DFT results

With r2SCAN with spin–orbit coupling, we obtain for electrons in NbPtGa (F-43m) (remark: The undoped crystal's own electrons and holes change the coefficient by 10 μV/K or more up to 10¹⁸ per cm³ at 600 K and up to 10¹⁹ at 900 K, and the second set's often at heavier doping and lower temperature too. Those values hang on the gap, and on giving electrons and holes the same relaxation time. HSE06 gives these bands a gap of 0.92 eV) a maximum PF/τ at 300 K of 7.7 ×10¹⁰ W/(m K² s), a maximum PF/τ at 600 K of 20 ×10¹⁰ W/(m K² s) and a maximum PF/τ at 900 K of 37 ×10¹⁰ W/(m K² s).
Calculations on selenium diffusing interstitially in rock-salt BaSe (No. 225) (path: the easiest that leads in all three directions) with r2SCAN+rVV10 on a learned potential's paths yield a 3D migration barrier of 0.30 eV.
With r2SCAN with spin–orbit coupling, we obtain for TiVCo (Cmcm) a local orbital moment on V for spin quantisation along the a axis of -0.004 μ_B, a local orbital moment on Co for spin quantisation along the a axis of 0.038 μ_B, a μ_orb of V (spins ∥ b) of -0.002 μ_B and a μ_orb of Co (spins ∥ b) of 0.038 μ_B.
Calculations on Mn2Ge (No. 194) ((0001) in-plane biaxial strain of +1%, no out-of-plane cell relaxation) with r2SCAN meta-GGA yield an electronic DOS in a window of about ±0.2 eV centered on the Fermi energy of 0.555 states/eV per atom, a spin polarization P close to the Fermi level of -32.16 %, a maximum local spin moment of 3.511 μ_B, an E_strained − E_unstrained of 2.249 meV per atom and a mean biaxial stress (tension positive) of 2.586 GPa.
Calculations on PdCu2Ag (No. 123) with vdW-DF3-opt1 yield a volume of 13.6 Å^3/atom.
Calculations on SbSiTe3 (No. 148) with r2SCAN+D4 yield a mass per unit volume of 5.40 g/cm^3 and a signed distance to the hull of all other phases (positive above) of -24 meV per atom.
With r2SCAN meta-GGA, we obtain for VNi4Pt4 (I4/mmm) a Drude plasma energy ħΩ_p of 4.73 eV, a Fermi velocity v_F (rms) of 3.91 ×10⁵ m/s, a ρ_0 × λ of 9.97 ×10⁻¹⁶ Ω m², a ħω_p,min of 4.38 eV, a largest principal plasma frequency of 5.35 eV and an electrical resistivity times electron mean free path (ρ·λ) for transport along the best axis of 8.17 ×10⁻¹⁶ Ω m².
With r2SCAN with spin–orbit coupling, we obtain for electron transport in Y(SeO3)F (No. 14) a Seebeck coefficient S at T = 900 K and doping concentration 1e+18 cm⁻³ of -770 μV K⁻¹, a Seebeck coefficient S at T = 900 K and doping concentration 1e+19 cm⁻³ of -572 μV K⁻¹, a Seebeck coefficient S at T = 900 K and doping concentration 1e+20 cm⁻³ of -374 μV K⁻¹ and a Seebeck coefficient S at T = 900 K and doping concentration 1e+21 cm⁻³ of -182 μV K⁻¹.
With r2SCAN+rVV10, we obtain for Y6Sb5Se (No. 12) a width of the hyperbolic frequency range of 0.00 eV and a mean imaginary dielectric constant ε₂ due to interband transitions at wavelengths of 800 to 2500 nm of 3.2.
With r2SCAN with spin–orbit coupling, we obtain for electron transport in Zr3SnO8 (No. 215) a Seebeck coefficient S at T = 900 K and doping concentration 1e+18 cm⁻³ of -845 μV K⁻¹, a Seebeck coefficient S at T = 900 K and doping concentration 1e+19 cm⁻³ of -647 μV K⁻¹, a Seebeck coefficient S at T = 900 K and doping concentration 1e+20 cm⁻³ of -449 μV K⁻¹ and a Seebeck coefficient S at T = 900 K and doping concentration 1e+21 cm⁻³ of -257 μV K⁻¹.
Calculations on Ca2(C2O4)(O2) (No. 12) with r2SCAN meta-GGA yield a mass per unit volume of 2.74 g/cm^3, a signed distance to the hull of all other phases (positive above) of 510 meV per atom and a cohesive energy (E_coh) of 5.57 eV atom⁻¹. As measured, CaCO3 (R-3c) has a cohesive energy of 2849.3 kJ/mol (298 K, standard enthalpy of atomisation). As measured, CaCO3 (trigonal (marble), R-3c) has a density of 2.71 g/cm³.
With r2SCAN meta-GGA, we obtain for NpAl2 (No. 227) a magnetic moment per atom of 0.00 μ_B/atom. Experimentally, NpAl2 (Fd-3m) has a saturation moment per atom of 0.4033 μB (bulk magnetization).
With r2SCAN meta-GGA, we obtain for Ba2SrPd2 (P4/mbm) a L* of 75, a color coordinate a* of -5, a CIE b* of 4 and a metric chroma C*_ab of 7.
With HSE06 hybrid DFT, we obtain for TaCu3Zn2 (No. 123) a volume of 13.7 Å^3/atom.
With HSE06 hybrid DFT, we obtain for an oxygen–sulfur defect pair (O_i–S_O) in m-HfO2 (remark: S_O–O_i(+2) has rearranged away from the named sites) a metastable E(+3/+2) - E_VBM of 0.78 eV, a metastable E_CBM - E(+3/+2) of 4.91 eV, a metastable E(+2/+1) - E_VBM of 3.51 eV and a metastable E_CBM - E(+2/+1) of 2.18 eV.
With DFT (PBEsol), we obtain for Sr4Sb2O (No. 107) a hole effective mass m_h* harmonically averaged over directions of 0.263 m₀, an arithmetic mean of the Voigt and Reuss shear moduli of 27.06 GPa, a modulus of elasticity (Hill average) of 66.90 GPa, a C11 of 92.92 GPa and a C12 of 21.63 GPa.
With r2SCAN+rVV10, we obtain for AuBi3 (No. 11) a reflectivity at 450 nm of 73 %, a reflectivity at 550 nm of 73 %, a reflectivity at 633 nm of 75 % and a reflectivity at 650 nm of 75 %.
Calculations on Sr2MnGaSe5 (Cmc21) with r2SCAN+rVV10 yield a maximum ρλ over the transport axes of 91.1 ×10⁻¹⁶ Ω m² and a spin polarization of the current of 100 %.
Calculations on a P63/mmc AuSn(0001)/Fm-3m Xe(111) stack with r2SCAN+rVV10 yield a minimum atom–atom distance between film and substrate of 3.79 Å and an interfacial dipole of 0.510 eV.
Calculations on interstitial sulfur (S_i) in CaY2S4 (No. 62) (in the growth regime where the defect forms most readily) with r2SCAN with HSE06 band edges (remark: further charges may be stable) yield a formation energy at the VBM for charge state 0 of 0.90 eV and a formation energy at the VBM for charge state -2 of 5.24 eV.
With r2SCAN+rVV10, we obtain for CuOs2F12 (No. 2) a density-of-states mass of conduction electrons of 25 m₀, an effective DOS N_c (T = 300 K) of 3.2e+21 cm^-3, an energy distance to the next-lowest conduction band with the same spin orientation of 0.89 eV, a m_h* of 15 m₀, an in-plane hole effective mass of 17 m₀ and a hole DOS mass m_dh of 13 m₀.
Calculations on the (001) surface of Zr2VN2 (C2/m) (11.0 Å film) with r2SCAN+SOC yield a magnetic moment per atom of 0.29 μ_B/atom.
With r2SCAN with HSE06 band edges, we obtain for the cadmium vacancy (V_Cd) in CdGeN2 (No. 122) (in equilibrium with the host's decomposition products) a defect formation enthalpy with the Fermi energy at midgap of 4.30 eV.
With HSE06 with spin–orbit coupling, we obtain for rhombohedral Bi (No. 166) an undoped a-axis Seebeck coefficient at 300 K of -64 μV K⁻¹, an undoped a-axis Seebeck coefficient at 600 K of -36 μV K⁻¹, an undoped a-axis Seebeck coefficient at 900 K of -9 μV K⁻¹, an intrinsic Seebeck coefficient along the c axis at 300 K of -108 μV K⁻¹, an intrinsic Seebeck coefficient along the c axis at 600 K of -84 μV K⁻¹ and an intrinsic Seebeck coefficient along the c axis at 900 K of -68 μV K⁻¹.